* Ag₂NpO₂(PO₄)₂ [C2/m, no. 12]: hybrid DFT (HSE06) calculated direct gap E_g^dir 2.39 eV
* AuGeP [C2], (100) surface, ending in P over Ge: DFT (r2SCAN) surface energy γ 0.82 J/m²
* ZrRhSi [Pnma, no. 62]: DFT (r2SCAN) first-neighbor distance r(Rh–Si) 2.43 Å, first-neighbor distance r(Zr–Si) 2.81 Å
* K₅V₃F₁₄ [Cccm, no. 66]: r2SCAN+U number of electrons in occupied 3p states per K atom 6.0, band center ε_3p − E_VBM of occupied K states -12.63 eV, number of electrons in occupied 3d states per V atom 2.9, band center ε_3d − E_VBM of occupied V states -2.44 eV, number of electrons in occupied 2p states per F atom 5.7, band center ε_2p − E_VBM of occupied F states -4.69 eV
* HfCo₂SiB [I4mm, no. 107]: DFT (r2SCAN) number of electrons in occupied 5d states per Hf atom 3.1, hafnium 5d band centre (filled states only, Fermi level at zero) -3.41 eV, number of electrons in occupied 3d states per Co atom 7.9, cobalt 3d band centre (filled states only, Fermi level at zero) -2.30 eV, number of electrons in occupied 3p states per Si atom 2.9, silicon 3p band centre (filled states only, Fermi level at zero) -4.45 eV
* Ti(SO₄)₂·2H₂O [P2₁/c, no. 14]: hybrid DFT (HSE06) calculated direct gap E_g^dir 4.12 eV, calculated electronic band gap E_g with SOC included 4.12 eV
* K₃(BF₄)F₂ [Cmc2₁, no. 36]: DFT (r2SCAN) c-axis hole effective mass 36 m_0
* double perovskite Eu₂HoTaO₆: r2SCAN shifted to the HSE06 gap (remark: 4f levels left out) calculated onset–gap separation (E_onset − E_gap) 0.05 eV, direct absorption onset at α = 10 μm⁻¹ 2.28 eV, coefficient of direct absorption for 589 nm light 0.00 per μm, ideal solar conversion efficiency of a 0.5 micron thick PV cell without phonon-assisted absorption 18.5 %
* LaYIrGe2 [C2/m]: DFT (r2SCAN) K_0 89 GPa
* MnRh₄AuGa₂ [P4/mmm, no. 123]: DFT (r2SCAN) density of states at the Fermi energy 0.59 per eV per atom
* TiZn₂ [Fd3̄m, no. 227]: DFT (r2SCAN) Bader partial charge averaged over Ti sites 1.10 e, Bader partial charge averaged over Zn sites -0.55 e
* ScPd₂InGa₂ [P3̄m1, no. 164]: PET-OMat-S (machine-learned potential) G_Hill 22.03 GPa, Young's modulus (Voigt–Reuss–Hill average) 61.05 GPa, single-crystal elastic constant C11 157.4 GPa, single-crystal elastic constant C12 94.49 GPa, single-crystal elastic constant C13 52.75 GPa, single-crystal elastic constant C33 114.0 GPa
* Ag10In3 [P63/m]: DFT (r2SCAN) volume per atom 18.2 Å^3/atom
* ordered Na₀.₅Li₀.₅AcTe₂ [P2/m, no. 10]: r2SCAN+rVV10 shifted to the HSE06 gap refractive index at 589 nm normal to the bc plane 2.76, refractive index for 589 nm light polarised parallel to the b-axis 2.85, n (E ∥ c, λ = 589 nm) 2.85
* Ca3MgS4 [P4/mmm]: r2SCAN shifted to the HSE06 gap direct absorption onset at α = 1 μm⁻¹ 4.16 eV, calculated onset–gap separation (E_onset − E_gap) 0.76 eV, direct absorption onset at α = 10 μm⁻¹ 4.54 eV, coefficient of direct absorption for 589 nm light 0.00 per μm, ideal solar conversion efficiency of a 0.5 micron thick PV cell without phonon-assisted absorption 0.1 %
* Be2Sn2As3P [C2], O on P's site, in the growth that favours it most: r2SCAN with HSE06 band edges (remark: further charges may be stable) formation energy for E_F in the middle of the band gap 3.07 eV
* LiCa₂LaTe₄ [P2/m, no. 10]: hybrid DFT (HSE06) calculated band-gap energy 1.47 eV
* Nb3Fe8Pt [P3m1]: DFT (r2SCAN) (remark: metallic, and in good metals electrons carry most of the heat) B/G 2.05, longitudinal sound velocity 5.42 km s⁻¹, shear wave velocity 2.95 km s⁻¹, average acoustic velocity 3.29 km s⁻¹, T_D 412 K, κ_ph,min 1.1 W m⁻¹ K⁻¹
* wurtzite AlN [P63mc], Ga on Al's site next to interstitial H: DFT (r2SCAN) (+/-) CTL above the VBM 2.60 eV
* NiZnAl₄ [I4₁/amd, no. 141]: DFT (r2SCAN) √⟨v_F²⟩ 9.59 10⁵ m/s, plasma frequency along the a axis 6.62 eV, ω_p,b 6.62 eV, unscreened plasma frequency along c 7.03 eV
* CuAuGaAlTe₄ [I4̄, no. 82], temperature: 600, bands: hse06, doping: 19: Boltzmann transport at a constant relaxation time (r2SCAN's bands fitted to HSE06's, with spin-orbit coupling) CRTA Seebeck coefficient α at 600 K for 10¹⁹ cm⁻³ electron doping -240 μV K⁻¹, conductivity effective mass m*_c for 10¹⁹ cm⁻³ n-type doping at 600 K 0.19 m_0, complexity factor at 600 K under 10¹⁹ cm⁻³ electron doping 2.0, power factor S²σ at optimal electron doping at 600 K for a relaxation time of 10 fs 13.6 μW/(cm K²), best-axis power factor S²σ at optimal electron doping at 600 K for a relaxation time of 10 fs 17.0 μW/(cm K²), thermoelectric power factor (PF) anisotropy ratio, best/worst axis, with electron doping optimized for the best axis (T = 600 K) 2.6
* NbAs [I4₁md, no. 109]: hybrid DFT (HSE06) K_0 182 GPa [experiment: bulk modulus = 179.6 GPa (tetragonal, powder, 300 K, high-pressure XRD)]
* KTaAs₂ [I4̄2d, no. 122]: hybrid DFT (HSE06) (remark: without LO-TO splitting) top zone-centre optical mode 304 cm-1
* SnO₂(100) with a Ba₂ZnN₂(001) overlayer, fit 3: r2SCAN+rVV10 with HSE06 band edges valence band step from SnO₂ to Ba₂ZnN₂ 3.33 eV, conduction band step from SnO₂ to Ba₂ZnN₂ 1.66 eV